Simulation summary

r2SCAN+rVV10 gives CsTl4Cl5 in Immm, #71 a theoretical direct gap Eg,dir with spin-orbit coupling included of 2.81 eV.

r2SCAN+rVV10 predicts that beta-Hg2MoO4 in P21/c has a theoretical direct gap Eg,dir with spin-orbit coupling included of 2.11 eV.

DFT-r2SCAN gives Ba2LaBiO6 in Pn-3, #201 a theoretical direct gap Eg,dir with spin-orbit coupling included of 2.85 eV. In the lab, Ba2LaBiO6 (C2/m) shows a band gap of 1.6 eV (optical absorption).

r2SCAN+rVV10 predicts that Rb2Au2TiS4 in P4_2/mcm, #132 has a theoretical direct gap Eg,dir with spin-orbit coupling included of 1.63 eV.

DFT-r2SCAN gives LiBiAs2O7 in C2, #5 a theoretical direct gap Eg,dir with spin-orbit coupling included of 3.20 eV.

DFT-r2SCAN gives Cu2GeTeS2 in Imm2, #44 a theoretical direct gap Eg,dir with spin-orbit coupling included of 0.49 eV.

DFT-r2SCAN gives ullmannite-type IrSbSe in P213 a theoretical direct gap Eg,dir with spin-orbit coupling included of 1.57 eV.

DFT-r2SCAN gives Bi4Ti3O12 in Pc a theoretical direct gap Eg,dir with spin-orbit coupling included of 2.74 eV.